Simulation summary

Calculations on SrNiP [P6̄m2, #187] with HISS yield a calculated band gap of 0.00 eV.
Calculations on Pd₂AgZn [Fm3̄m, #225] (under an applied pressure of 16 GPa) with DFT (LDA) yield a calculated band gap of 0.00 eV.
With GW (G0W0 from r²SCAN), we obtain for Bi₂Zr₂O₇ (bismuth zirconate) [Fd3̄m, #227] a calculated band gap of 4.21 eV. Experimentally, Bi2Zr2O7 (defect fluorite, Fm-3m) has a band gap of 2.27 eV (powder, UV-Vis-NIR diffuse reflectance).
With TASK, we obtain for InAl₃N₃Sb [Pm, #6] a calculated band gap of 0.00 eV.